Simulation summary

r2SCAN+rVV10 run on Nb2Mo3O14 [Cm, monoclinic] finished: ρ = 4.61 g/cm³, formation energy ΔEcp relative to the most competing phases = 29 meV per atom, E_coh = 6.13 eV per atom
r2SCAN shifted to the HSE06 gap run on MgPtTeO6 [P42nm] finished: long-wavelength refractive index = 2.22, ε∞ = 4.94, index of refraction at 589 nm = 2.31, zero-frequency electronic birefringence Δn(0) = 0.204, double refraction for 589 nm light = 0.228, photon energy at which the direct absorption coefficient reaches 1 μm⁻¹ = 3.49 eV
MEAM (force field) run on Fe4Al3 [I4/mmm] finished: lowest q = 0 optical phonon frequency ν_opt (minus sign if imaginary) = 100.9 cm-1
DFT (r2SCAN) run on K3Na2TeO6 [C2/m, monoclinic] finished: average volume per atom = 15 Å3/atom
DFT (r2SCAN) run on CaZrO3 [R3c, rhombohedral] finished: static k value = 22; vs experiment: CaZrO3 (orthorhombic perovskite, Pnma): static permittivity 30
r2SCAN+rVV10 run on Cs2Ag2ZrSe4 [C222, orthorhombic] finished: unsigned quadrupole coupling constant (QCC) of Zr = 0.578 MHz, highest-frequency Zr NQR line = 0.160 MHz, selenium electric field gradient (Vzz) = 11.2 ×10²¹ V/m², electric field gradient asymmetry η at the selenium nucleus = 0.72
r2SCAN+rVV10 run on WMo3Se4Te4 [P3m1] finished: formation energy = -0.5 eV per atom
DFT (r2SCAN) run on RhSi [Pnma, orthorhombic] (remark: metallic, and in good metals electrons carry most of the heat) finished: B/G ratio = 2.02, longitudinal wave speed cL = 6.65 km s⁻¹, transverse sound velocity = 3.63 km s⁻¹, average elastic wave velocity vm = 4.05 km s⁻¹, Debye temperature θD = 504 K, κ_min = 1.4 W/m-K
r2SCAN+rVV10 run on K2GeI2Cl2 [I4/mmm, tetragonal] finished: in-plane (ab) hole effective mass = 0.16 mₑ
DFT (r2SCAN) run on Rb2WO2F4 [P2_1/m, monoclinic] finished: aa component of the lattice thermal conductivity tensor at room temperature (BTE with r2SCAN force constants) = 0.63 W/m-K, lattice thermal conductivity along the b axis at room temperature (BTE, r2SCAN) = 0.74 W/m-K, c-axis lattice thermal conductivity at room temperature from the Boltzmann transport equation with r2SCAN = 0.64 W/m-K, Λ50 at room temperature (phonon BTE, r2SCAN) = 4.5 nm, lattice contribution to the thermal conductivity at room temperature (directional average, single isotope per element, r2SCAN + BTE) = 0.68 W/m-K
r2SCAN+rVV10 run on MgHg3Se4 [I-42m] finished: average volume per atom = 28 Å3/atom
DFT (r2SCAN) run on Fe5PdGa6 (112) surface [Immm, orthorhombic] finished: WF = 4.4 eV
r2SCAN+rVV10 run on KNaZnCl4 [P21/m] finished: ΔE(VB1–VB2) = 0.08 eV
DFT (r2SCAN) run on ZrTa3Ir4Si4 [Pm, monoclinic], Mn_Ta defect (next to 6 Ir, 5 Si and 4 Ta), 1 in every 6 substituted finished: average DOS within approximately ±0.4 eV of the Fermi level = 0.440 states/eV per atom, spin polarization near EF = 1.82 %, total spin moment per cell = 3.453 μB, largest single-site spin moment (m_max) = 3.868 μB
DFT (PBEsol) run on Ti3MoCuNi [I4/mmm, tetragonal] finished: formation energy = -0.2 eV per atom
hybrid DFT (HSE06) run on ordered Hf0.5Zr0.5O2 [Pc, monoclinic], Va_O-Si_Hf, atomically ordered alloy finished: metastable trap level Et − Ev (+2/+1) = 4.19 eV, metastable trap depth Ec − Et (+2/+1) = 1.39 eV, metastable trap level Et − Ev (+1/0) = 4.07 eV, metastable trap depth Ec − Et (+1/0) = 1.51 eV